Be2AsI (space group I-42d, no. 122)
functional: HSE06+D3
calculated E_gap: 2.4 eV

SrTiO3 (space group Imma), on the lattice of SrSnO3
functional: HSE03
calculated E_gap: 2.8 eV
experiment: unstrained SrTiO3 (Pm-3m): band gap = 3.2 eV (298 K)

RbO3I (space group R3m, no. 160)
functional: LDA
calculated E_gap: 2.1 eV
experiment: band gap = 4.0 eV (powder)

hafnium carbodiimide (space group I4/mmm, no. 139)
functional: HSE06
calculated E_gap: 1.5 eV